Computed values

compound, symmetry, case, theory, remark, result, lab value
rhombohedral Al₈Hf₃Ti, "R3m, no. 160", -, r²SCAN, -, calculated band gap 0.00 eV, -
Ba2SrS3, -, "(100) film, about 11 Å thick ({110} on the underlying cubic axes)", HISS, -, calculated band gap 3.01 eV, -
tetragonal HgS₂Zn, "P-4m2, no. 115", -, r²SCAN, signs depend on the cell's orientation, EO coefficient r51 11.2 pm/V; EO coefficient r13 4.65 pm/V, -
orthorhombic Al₂S₃, "Imm2, no. 44", -, DSH, -, calculated lowest direct bandgap 3.726 eV, Al2S3 (P61): band gap = 4.1 eV
trigonal C₅NbRuW₃, "P3m1, no. 156", -, HSE06, -, "near-Fermi-level density of states (DOS, window half-width ≈ 0.2 eV) 0.177 states/eV per atom", -
orthorhombic CuZn₅, "Amm2, no. 38", -, r²SCAN, "metallic, and in good metals electrons carry most of the heat", bulk-to-shear modulus ratio 1.89; compressional wave velocity 4.77 km s⁻¹; shear sound velocity 2.66 km s⁻¹; average sound speed v_avg 2.96 km s⁻¹; T_D 370 K; lower limit of lattice thermal conductivity 0.99 W/mK, -
monoclinic Bi₂NPSr₆, "P2₁/c, no. 14", -, r²SCAN+rVV10, -, principal component of the electric field gradient at the bismuth site 11.9 ×10²¹ V/m²; asymmetry parameter of the electric field gradient at Bi 0.77; magnitude of e²qQ/h at the Bi site 121 MHz; highest NQR transition frequency for Bi 19.2 MHz; principal component of the electric field gradient at the phosphorus site 0.46 ×10²¹ V/m²; asymmetry parameter of the electric field gradient at P 0.92, -
trigonal In₆Sn₂Sr, "P-3m1, no. 164", -, r²SCAN, -, DOS(E_F) (with SOC) 0.36 per eV per atom, -
monoclinic MnF₃·3H₂O, "P2₁/c, no. 14", -, r²SCAN+U+rVV10, -, Θ_CW 9.0 K, -
tetragonal AgCaGa₃, "I-4m2, no. 119", on the lattice of CaMgGa3, r²SCAN, -, "near-Fermi-level density of states (DOS, window half-width ≈ 0.2 eV) 0.336 states/eV per atom; polarization-averaged intraband plasma energy 5.470 eV; ħω_p,ab 5.582 eV; c-axis Drude plasma frequency 5.240 eV; (ρλ)_avg over directions 14.33 10⁻¹⁶ Ω m²; ρλ figure of merit for basal-plane transport 13.71 10⁻¹⁶ Ω m²", -
tetragonal Pd₄S, "P-42₁c, no. 114", -, r²SCAN, -, Drude plasma frequency in the a direction 2.9 eV; ω_p (E ∥ c) 2.1 eV, -
Sb2Te3, C2/m, -, r²SCAN+rVV10, -, bulk modulus K 26 GPa, Sb2Te3 (R-3m): bulk modulus = 40 GPa (equation of state with B' = 4.0)